[r²SCANh] rock-salt NaBr (Fm-3m): calculated band gap = 5.65 eV [measured: band gap = 7.1 eV]
[r²SCAN, for the best-conducting or the mean polarisation] Ca2Pt2In (C2/c): energy of the lowest plasmon for the best-conducting or the mean polarisation = 10.91 eV